Simulation summary

TiCo2Ge (I4/mmm) by r²SCAN => total magnetic moment per atom 0.50 μB/atom [experimental value: TiCo2Ge (L2_1 Heusler, Fm-3m): saturation moment per atom = 0.485 μB (5 K, SQUID magnetometry)]
tetragonal Sr2Ca2SbAsO (I4mm, No. 107), evaluated at temperature T = 600 K by r2SCAN+rVV10 => median heat-carrier MFP 15 nm, median vg (heat carriers) 2.6 km/s, median phonon lifetime (heat-carrying modes) 5.5 ps
hexagonal Sc3Zr3RuBi2 (P-62m, No. 189) by r²SCAN => ΔEf -0.50 eV per atom
cubic Y3TlN(110) (Pm-3m, No. 221) by r²SCAN => surface energy γ 1.39 J/m2
hexagonal RuNi2Cu (P-6m2, No. 187), neutral V_Ni defect, 36-atom supercell, referenced to the pure elements by GGA-PBEsol => ΔEf 1.78 eV
tetragonal MgAl4 (I4/mmm, No. 139) by r²SCAN => signed spin polarisation of the current (majority +, minority −) 0.00 %, min. plasma freq. over all directions 8.71 eV, maximum plasma frequency over all directions 9.96 eV, resistivity–mean free path product 7.5 10⁻¹⁶ Ω m², ρ0λ along the optimal transport axis 6.9 10⁻¹⁶ Ω m², resistivity–mean free path product along the least favorable axis 8.9 10⁻¹⁶ Ω m²
SrTi on amorphous Al2O3 by r2SCAN with HSE06 band edges (remark: a learned potential made the glass; doubtful) => Schottky barrier height for holes 5.171 eV
monoclinic Hg3TeSe2 (Cc, No. 9) by r2SCAN+rVV10 => electronic density of states at the Fermi level N(EF) 0.006 per eV per atom
trigonal ScInAlN3 (P3m1, No. 156) by GGA-PBEsol => Debye characteristic temperature from elastic data 699.5 K
tetragonal Ba8Bi4OF2 (I4/mmm, No. 139), free holes by r2SCAN + SOC (remark: The undoped crystal's own electrons and holes change the coefficient by 10 μV/K or more up to 10¹⁹ per cm³ at 300 K, up to 10¹⁹ at 600 K and up to 10²⁰ at 900 K, and the second set's often at heavier doping and lower temperature too. Those values hang on the gap, and on giving electrons and holes the same relaxation time. r2SCAN usually makes a gap too narrow. HSE06 gives these bands a gap of 0.38 eV) => Seebeck coefficient α for a doping density of 1e+18/cm³ at 300 K 82 μV K⁻¹, Seebeck coefficient α for a doping density of 1e+19/cm³ at 300 K 127 μV K⁻¹, Seebeck coefficient α for a doping density of 1e+20/cm³ at 300 K 52 μV K⁻¹
Cr3N (P6322), -4.5% biaxial strain in the (0001) plane, other dimensions held by LDA => mean density of states in a window of roughly ±0.2 eV centred on EF 0.820 states/eV per atom, strain energy 104.3 meV per atom, average in-plane normal stress (+ tensile, − compressive) -42.35 GPa
orthorhombic HgGeS (Pmmn, No. 59) by PET-OMAD-S+D3(BJ) (machine-learned potential) => cell volume per atom 20.5 A^3/atom
monoclinic Ba2P7I (P21/m, No. 11) by r2SCAN+rVV10 => NN P–P separation 2.15 angstrom, shortest Ba–P distance 3.34 angstrom, shortest Ba–I distance 3.48 angstrom
tetragonal Ba2CuGa7 (P-4m2, No. 115) by r²SCAN => λ at the reflectance dip 450 nm, reflectance at the local minimum of the reflection spectrum 55 %
orthorhombic Ba2YGaS5 (Cmc21, No. 36) by r2SCAN and r2SCAN+rVV10 (remark: signs depend on the cell's orientation) => electronic contribution to the electro-optic coefficient r23 -0.78 pm/V, electronic contribution to the electro-optic coefficient r42 -0.79 pm/V, electronic contribution to the electro-optic coefficient r33 -0.59 pm/V, electronic contribution to the electro-optic coefficient r13 0.81 pm/V, electronic contribution to the electro-optic coefficient r51 0.88 pm/V
tetragonal CsBrO4 (I41/amd, No. 141) by r²SCAN => band gap pressure coefficient 4.8 meV/GPa, calculated ∂Eg/∂(ln V) -0.09 eV, calculated rate of change of the minimum vertical gap with the natural logarithm of volume -0.09 eV, bulk modulus (K) 18.0 GPa
tetragonal InAl4N2As3 (I-4m2, No. 119), in the GaAl4N2As3 lattice by GGA-PBEsol => wavenumber of the lowest-lying optical phonon at the Brillouin zone centre (negative if imaginary) 32.34 cm^-1
tetragonal La2Zn4InGa3 (P-4m2, No. 115) by r²SCAN => main component Vzz of the EFG tensor at La 6.40 ×10²¹ V/m², quadrupole asymmetry parameter for lanthanum 0.13, magnitude of CQ(La) 31.9 MHz, frequency of the uppermost La NQR line 6.82 MHz, main component Vzz of the EFG tensor at In -13.2 ×10²¹ V/m², quadrupole asymmetry parameter for indium 0.00
monoclinic AlVO4 (C2/m, No. 12), Mo_V defect by r2SCAN with HSE06 band edges (remark: further charges may be stable) => zero-phonon line energy E_ZPL for capture of a hole by the defect with charge 0 3.05 eV, relaxation energy for hole capture in charge state 0 0.72 eV, mean phonon energy Eph for capture of a hole by the 0 charge state 88 meV, Huang–Rhys factor (lower bound) for hole capture in the 0 charge state 8.1, peak photon energy emitted if hole capture by the 0 charge state is radiative 2.34 eV
monoclinic Ag2CdCl6 (P21/c, No. 14) by r2SCAN+rVV10 => energy above the hull (EAH) 24 meV per atom, atomisation energy per atom 2.56 eV per atom, ρ 4.18 g cm⁻³
I41md NbAs(103) on P63mc CdBr2(0001) [4H polytype] by r2SCAN+rVV10 => shortest interatomic distance across the interface 3.57 angstrom, interface dipole potential step ΔV 0.26 eV
tetragonal MgVO2(100) (I41/amd, No. 141) by r²SCAN => surface ionization energy 1.66 eV
rhombohedral BiSbTeSe2 (R3m, No. 160) by r²SCAN => electronic dielectric constant 21.27 [experimental value: BiSbTeSe2 (alloy, R-3m): electronic permittivity = 35 (in the basal plane, infrared reflectance and interference fringes)]
monoclinic Li2TlBr5 (Cm, No. 8) by r2SCAN+rVV10 => cell volume per atom 34.1 A^3/atom
tetragonal Mg2SnGeP4 (I-4, No. 82), V_Mg defect, position 2a, x/a = 0, y/b = 0, z/c = 0 by r2SCAN with HSE06 band edges => double donor level (2+/+) above Ev 0.70 eV, double donor level (2+/+) below Ec 1.58 eV, double acceptor level (-/2-) above Ev 0.99 eV, double acceptor level (-/2-) below Ec 1.28 eV
monoclinic MgAlO(PO4) (P21/c, No. 14) by r²SCAN => specific heat at constant volume at 298 K 0.773 J/g·K
tetragonal MnAu7 (I4/mmm, No. 139) by r²SCAN => mean Bader atomic volume of manganese 11.0 Å3, mean Bader atomic volume of gold 18.2 Å3
monoclinic MgBe2S3 (Cc, No. 9), V_S defect, Wyckoff site 4a, (x, y, z) = (0.36, 0.23, 0.63), atomic chemical potentials minimizing the defect formation energy by r2SCAN with HSE06 band edges (remark: further charges may be stable) => formation energy with the Fermi level at midgap 1.90 eV
monoclinic Ir4Si5(001) grown on cubic Ge(111) by r2SCAN+rVV10 => shortest interatomic distance across the interface 2.36 angstrom, interface dipole potential step ΔV -0.53 eV
rhombohedral Mg2CdZn2O5 (R3m, No. 160) by HSE => calculated band gap 2.41 eV
tetragonal ordered BeSe0.5Te0.5 (I-42d, No. 122) by LDA => reciprocal of the direction-averaged inverse hole effective mass 0.394 m_0, polycrystalline shear modulus in the Voigt-Reuss-Hill approximation 49.35 GPa, isotropic Young's modulus in the Voigt–Reuss–Hill (VRH) scheme 120.9 GPa, C11 120.7 GPa, C12 48.92 GPa
orthorhombic LaAg2Al5 (Immm, No. 71) by r²SCAN => imaginary part of the interband dielectric function at 3 eV 19, imaginary part of the interband dielectric function at 5 eV 5.0